Computed values

LiBaAuS2 in P2/c / r2SCAN+rVV10 / calculated band gap: 2.00 eV
Cr2Mn in C2/m, +3% biaxial strain in the (010) plane / SCAN+rVV10 / calculated band gap: 0.00 eV
LiGaGe-type lithium zinc antimonide / r²SCAN / calculated band gap: 0.81 eV
Cs2GeI2Br2 in I4/mmm / HSE06 / calculated band gap: 1.31 eV
BaCaTc2O8 in P-3m1 / HSE06 / calculated band gap: 1.69 eV
CsSbTe2 in R3m, +2.4% shear strain between [0001] and [11-20] / DD-RSH-CAM / calculated band gap: 1.06 eV
omeiite (OsAs2) in Pnnm, on the r2SCAN structure / evGW0 / calculated band gap: 1.01 eV [observed: optical gap = 0.9 eV (298 K, approximate, diffuse reflectance)]
IrHfK2O6 in Fm-3m / HSE06 / calculated band gap: 0.74 eV
ZnAgRhY in F-43m / HSE06 / calculated band gap: 0.00 eV
GaBr2I in C2/m / r²SCAN / calculated band gap: 2.23 eV
B1 indium nitride / GW (G0W0 from r2SCAN) / calculated band gap: 0.87 eV [observed: InN (phase not stated): band gap = 0.7 eV (typical value)]
C14H19BO4 in P21 / HSE06 / calculated band gap: 4.96 eV
Zn3MgS4 in P-43m / HSEsol / calculated band gap: 3.50 eV [observed: Zn0.75Mg0.25S (alloy, P63mc): band gap = 3.95 eV (film, 300 K, optical transmission)]
zincblende zinc oxide / DD-RSH-CAM with spin-orbit coupling / calculated band gap: 3.72 eV [observed: band gap = 3.27 eV (zinc blende)]
Tl2HSBr in P21/m, -1% uniaxial strain along [100] / r²SCAN / calculated band gap: 2.12 eV
InPd2O4 in I41/a / r2SCAN+rVV10 / calculated band gap: 0.00 eV